First-principles data

| Formula | Space group | Case | Functional | Remark | top zone-centre optical mode [cm⁻¹] | experiment |
|---|---|---|---|---|---|---|
| LiYPtSn | F-43m | - | vdW-DF-cx | without LO-TO splitting | 347 | - |
| CaHf(BO3)2 | R-3 | - | r²SCAN | without LO-TO splitting | 1248 | - |
| TiGeN2O | Cc | - | MACE-MPA-0+D3(BJ) (machine-learned potential) | without LO-TO splitting | 700 | - |
| zinc metagermanate ilmenite | - | - | r²SCAN | without LO-TO splitting | 708 | - |
| tellurium dioxide | Fdd2 | +3% biaxial strain parallel to (001) | PBEsol | without LO-TO splitting | 707 | unstrained TeO2 (P43212): highest zone-centre phonon 786 cm⁻¹ (single crystal, 85 K, Raman scattering) |
| FeCo3Ge | Cmcm | - | PBEsol | without LO-TO splitting | 300 | - |
| ordered K2Se0.5S2.5 | Cm | - | r²SCAN | without LO-TO splitting | 456 | - |
| ordered In0.25Ga0.75P0.5Sb0.5 | P-4m2 | -3% biaxial strain parallel to (001) | HSE06 | without LO-TO splitting | 350 | - |